Simulation summary

MgCdHgTe3 in P3m1, No. 156 / PBEsol / calculated direct gap E_g,dir: 0.294 eV
TbPtSn in Pnma / r2SCAN / small-sphere absorption in water over the 400–700 nm range: 16 μm²/μm³ / small-sphere absorption in water over the 700–1350 nm range: 7.6 μm²/μm³
ordered VW0.8Mo0.2 in P4/mmm, No. 123 / r2SCAN / D(E_F): 0.79 per eV per atom
Mg2AgGaSeS3 in Cm / SevenNet-0 (machine-learned potential) / shear modulus (VRH average): 17.18 GPa / Young's modulus (Voigt–Reuss–Hill average): 46.35 GPa / Voigt-Reuss-Hill Poisson ratio ν_VRH: 0.349 / longitudinal sound speed in the polycrystalline material: 4.577 km/s / polycrystalline shear wave velocity: 2.205 km/s / Debye temperature (elastic): 257.4 K
NbRh in P4/mmm, No. 123 / r2SCAN / L*: 84 / colour parameter a*: -2 / CIELAB b*: 2 / CIELAB chroma: 2
Nb2MoAlC2 in P3m1, No. 156, neutral aluminum vacancy (next to 6 Al and 6 Nb), simulation box of 48 atoms / HSE06 / density of states within about 0.4 eV of the Fermi energy: 0.333 states/eV per atom
single-layer InSe in contact with Td-MoTe2 / r²SCAN+rVV10 / work of separation without relaxation: 0.226 J m⁻² / monolayer–substrate separation: 3.459 Å / work function Φ of the contact: 4.815 eV / E_vac(with sheet) − E_vac(without sheet): 0.040 eV
beta-cobalt(II) pyrophosphate / HISS / calculated band-gap energy: 5.94 eV
NbNiB2 in Pnma, No. 62 / r2SCAN / imaginary dielectric function ε_2 (interband only) at 0.5 eV: 54 / imaginary dielectric function ε_2 (interband only) at 0.75 eV: 32 / imaginary dielectric function ε_2 (interband only) at 1 eV: 24 / imaginary dielectric function ε_2 (interband only) at 1.25 eV: 26 / imaginary dielectric function ε_2 (interband only) at 1.5 eV: 26 / imaginary dielectric function ε_2 (interband only) at 2 eV: 19
USn3 in P4/mmm / WC / total magnetic moment per atom: 0.00 Bohr magnetons per atom
TaWTe4 in Cm, No. 8 / r²SCAN+rVV10 / imaginary dielectric function ε_2 (interband only) at 3 eV: 11 / imaginary dielectric function ε_2 (interband only) at 5 eV: 13
Ba3AlF9 in Pnma, No. 62 / r2SCAN / n-type DOS effective mass: 0.50 mₑ / 300 K effective density of conduction-band states N_C: 8.9e+18 cm^-3 / energy difference between the first and second conduction bands: 0.42 eV / valence-band hole effective mass: 3.7 mₑ / hole DOS effective mass: 10 mₑ / valence-band effective DOS at 300 K: 8.1e+20 cm^-3
SrCa2PuTe4 in P2/m, No. 10 / r²SCAN+rVV10 / volume per atom: 33.2 Å3/atom
Sr2P7Br in P213, No. 198 / r2SCAN / energy offset between the first and second valence bands: 0.00 eV
ordered CrSeI0.5Br0.5 in Pmm2, No. 25 / r²SCAN+rVV10 shifted to the HSE06 gap / calculated blueshift of the absorption onset from the bandgap: 0.09 eV / E_onset (direct absorption, α = 10/μm): 1.25 eV / ideal solar cell efficiency for a 0.5 μm thick absorber with direct absorption only: 28.0 %
Bi2Se2S in Pnma, No. 62, selenium self-interstitial / r²SCAN+rVV10 with HSE06 band edges / ε(2+/0) − E_v: 0.64 eV / E_c − ε(2+/0): 0.89 eV / ε(0/2-) − E_v: 1.43 eV / E_c − ε(0/2-): 0.10 eV
Al2(AsO4)(OH)3 in C2/m, No. 12 / r2SCAN / CBM effective mass: 0.53 mₑ
InGa2As3 in Cc, No. 9, neutral gallium vacancy, 4a site (0.0, 0.42, -0.0), Ga-rich conditions / r²SCAN+rVV10 (remark: ends as As on Ga's site beside a vacancy of As) / defect formation energy (no ionic relaxation): 3.99 eV
CaNiGa3 in Cmcm, No. 63 / r2SCAN / Ni quadrupolar coupling magnitude: 6.56 MHz / highest zero-field quadrupole resonance frequency of the Ni nuclei: 3.48 MHz
RhCu5 in P4/mmm / LDA (VWN) (remark: doubtful: it includes the strain energy of another functional's geometry) / relative total energy (C2/m phase taken as zero): 16.63 meV per atom
wurtzite aluminum nitride in P63mc, No. 186, biaxial ε_∥ = -2.4%, (10-10) plane / PET-OMat-S+D3(BJ) (machine-learned potential) / volume per atom: 10.1 Å3/atom [measured: unstrained AlN (P63mc): volume = 10.43 Å³/atom (diffraction)]
Ta10Nb, (001) film, about 7 Å thick ({510} on the underlying cubic axes), with Ti for the outermost Ta / r2SCAN / work function Φ: 3.53 eV
BiSiSe3 in R-3, No. 148, hydrogen interstitial, at the chemical potential limit most favorable to the defect / r²SCAN+rVV10 with HSE06 band edges / defect formation energy with E_F halfway between the VBM and CBM: 1.54 eV
Ta2Ir2Au in P4/mbm, No. 127 / r2SCAN / Ta-5d N(E_F) per eV per Ta atom: 0.78 / Ir-5d N(E_F) per eV per Ir atom: 0.30 / Au-5d N(E_F) per eV per Au atom: 0.12